Ionization energy
- Cl: 12.97 eV
- Ar: 15.76 eV
- K: 4.34 eV
- Ca: 6.11 eV
- Sc: 6.56 eV
- Ti: 6.83 eV